Simulation summary

With r2SCAN, we obtain for trigonal HfZr$_{2}$C$_{2}$ (hafnium zirconium carbide) in P3m1 a V/N of 15.6 Å3/atom. Calculations on hexagonal intermetallic ThNiIn in P-62m with r2SCAN yield a V/N of 21.4 Å3/atom. With MACE-MPA-0 (machine-learned potential), we obtain for orthorhombic ordered ZrSiTe$_{0.5}$Se$_{0.25}$S$_{0.25}$ in Aem2 (remark: doubtful: it relaxed to a cell whose proportions differ from the given one's by over 8%) a V/N of 20.9 Å3/atom. Calculations on triclinic C$_{32}$H$_{30}$S$_{2}$ in P-1 with r2SCAN+rVV10 yield a V/N of 9.6 Å3/atom. Calculations on B1 SrSe with LAK yield a V/N of 31.6 Å3/atom. Experimentally, SrSe (Fm-3m) has a volume of 30.23 Å³/atom (diffraction). Calculations on orthorhombic Sc$_{2}$ZrSe$_{4}$ (scandium zirconium selenide) in Cmmm with MS1 yield a V/N of 22.9 Å3/atom. Calculations on triclinic Cu$_{2}$CdSiSeS$_{3}$ in P1 with PBEsol yield a V/N of 19.6 Å3/atom. Calculations on maricite NaFePO$_{4}$ with r2SCAN+U yield a V/N of 11.6 Å3/atom. Measurements on NaFePO4 (Pnma) find a volume of 11.43 Å³/atom (296 K, diffraction). Calculations on monoclinic Ni$_{2}$Sc$_{2}$Te$_{5}$ (nickel scandium telluride) in C2/m with r2SCAN+rVV10 yield a V/N of 26.9 Å3/atom. With r2SCAN+rVV10, we obtain for hexagonal TaCo$_{2}$As$_{3}$ (tantalum cobalt arsenide) in P-6m2 a V/N of 15.2 Å3/atom. With WC, we obtain for KTlI2 in R3m (+4.5% uniaxial strain along [11-20]) a V/N of 42.7 Å3/atom. With MS1, we obtain for CdZn3S4 in Amm2 (-0.8% biaxial strain in the (001) plane) a V/N of 21.1 Å3/atom.